- BaSnGeF in P4/nmm: r2SCAN+rVV10 magnetization M 0.00 Bohr magnetons per atom
- beta-cristobalite silicon dioxide in No. 122: GGA-PBEsol cell volume per atom 15.1 Å3/atom [measured: SiO2 (P3121): volume = 12.56 Å³/atom (diffraction)]
- I-phase copper(I) tetrathiomolybdate: r2SCAN+rVV10 cell volume per atom 20.8 Å3/atom
- PrMg3Te4 in P3m1, no. 156: r²SCAN density 4.46 g/cm³, N(E$_F$) 0.17 per eV per atom
- Cu$_3$TlTe$_3$ in No. 71: GGA-PBEsol average linear CTE at 300 K from full quasi-harmonic PBEsol calculations 30.4 10⁻⁶/K, magnitude ratio of negative to positive mode contributions to the CTE at 300 K (PBEsol) 0.0 %, isentropic temperature-pressure coefficient (PBEsol, 300 K) 13.1 K/GPa
- barium monosilicide in No. 63: GGA-PBEsol cell volume per atom 30.0 Å3/atom [measured: volume = 30.97 Å³/atom (diffraction)]
- lutetium in No. 194, at 8 GPa: r²SCAN cell volume per atom 25.3 Å3/atom [measured: Lu (P63/mmc) at ambient pressure: volume = 29.69 Å³/atom (diffraction)]
- hP6-tungsten diboride: r²SCAN shear modulus 275 GPa, modulus of elasticity in tension 643 GPa
- Ruddlesden–Popper SnCs$_2$I$_2$Cl$_2$ in No. 139, (1 1 0) slab: vdW-DF-cx surface formation energy 0.18 J/m²
- rock-salt TaC in Fm-3m, +1% biaxial strain in the (001) plane: SevenNet-l3i5 (machine-learned potential) lowest Γ-point phonon frequency excluding acoustic modes (imaginary reported as negative) 465.4 1/cm
- NaKAs$_2$Te$_2$O$_{12}$ in No. 3: r2SCAN+rVV10 bulk modulus B 71 GPa
- H$_4$P$_3$O$_2$Br$_7$ in No. 1: r2SCAN+rVV10 magnetization M 0.00 Bohr magnetons per atom
- HfNi2Si2 in I4/mmm: r²SCAN mismatch between the occupied parts of the Ni d band and the palladium d band 0.27 eV
- orthorhombic arsenic: r²SCAN cell volume per atom 24.7 Å3/atom [measured: volume = 22.13 Å³/atom (diffraction)]
- BeSrSiO$_4$ in No. 82: at 0 K, r2SCAN largest component of the clamped Pockels tensor 1.82 pm/V, clamped Pockels figure of merit n³r maximised over direction 8.2 pm/V, maximum ratio of clamped n³r to the dielectric constant in the field direction 0.98 pm/V
- Ni$_3$NaBAs in No. 191: r²SCAN density 6.22 g/cm³, energy relative to the most stable decomposition products 101 meV atom⁻¹, cohesion energy 4.28 eV atom⁻¹, N(E$_F$) 0.13 per eV per atom